r²SCAN run on Y3Au2 on AlAs(001) finished: specific interfacial energy = -0.49 J/m2
r²SCAN run on La(CN2)Cl (P21/m) finished: rms vibrational amplitude of La in the a direction at 298 K = 0.085 Å, r.m.s. amplitude of vibration of lanthanum parallel to the b axis at 298 K = 0.072 Å, 298 K rms displacement ⟨u_c²⟩^(1/2) of lanthanum atoms = 0.084 Å, rms vibrational amplitude of C in the a direction at 298 K = 0.074 Å, r.m.s. amplitude of vibration of carbon parallel to the b axis at 298 K = 0.089 Å, 298 K rms displacement ⟨u_c²⟩^(1/2) of carbon atoms = 0.090 Å
vdW-DF run on barium lanthanum iron sulfide BaLa2FeS5 (I4/mcm), ferromagnetic finished: magnetization M = 0.44 μB/atom
HSE06 run on Sr-Ca-Bi compound SrCa2Bi2 (P-3m1), (0001) surface, Ca termination above Bi, from the bulk band edges finished: surface EA = 1.73 eV
r2SCAN+rVV10 run on Im-3m W(111)/Pa-3 FeS2(100) interface (remark: this method failed a lab check: work of separation) finished: work of separation = 2.80 J/m2
HSE06 run on zinc-blende AlAs, complex formed by a C substitutional on As and an Al vacancy (remark: C_As–v_Al(0) can rearrange into a lower defect; C_As–v_Al can rearrange into a lower defect; v_Al(+1) can rearrange into a lower defect; v_Al can rearrange into a lower defect) finished: pairing energy (energy released on pairing) for C_As⁻ + V_Al⁺ -> (C_As–V_Al)⁰ = 0.03 eV
r2SCAN+D3(BJ) run on ordered In0.5Ga0.5Se (Imm2), nanosheet, 1-layer slab finished: cleaving energy = 0.27 J/m2
r²SCAN run on TiAsSe (Immm) finished: imaginary part of the interband dielectric function at 3 eV = 24, imaginary part of the interband dielectric function at 5 eV = 10
G0W0 with spin-orbit coupling run on ordered Cd0.25Zn0.75Se (P-43m) finished: calculated bandgap = 2.25 eV [experiment: Cd0.25Zn0.75Se (alloy, F-43m): band gap = 2.46 eV (film, 15 K, photoluminescence)]
r2SCAN with spin–orbit coupling run on calcium tin oxide Ca2Sn3O8 (C2/m), conduction-band electrons finished: thermopower at 300 K for a doping level of 1e+18 cm⁻³ = -368 uV/K, thermopower at 300 K for a doping level of 1e+19 cm⁻³ = -181 uV/K, thermopower at 300 K for a doping level of 1e+20 cm⁻³ = -53 uV/K
r²SCAN run on CuAsSe (P-3m1) finished: imaginary part of the interband dielectric function at 0.5 eV = 31, imaginary part of the interband dielectric function at 0.75 eV = 17, imaginary part of the interband dielectric function at 1 eV = 13, imaginary part of the interband dielectric function at 1.25 eV = 10, imaginary part of the interband dielectric function at 1.5 eV = 9.3, imaginary part of the interband dielectric function at 2 eV = 9.3
r²SCAN run on NiRh3B2 (Ibam) finished: volume per atom = 11.3 Å³ per atom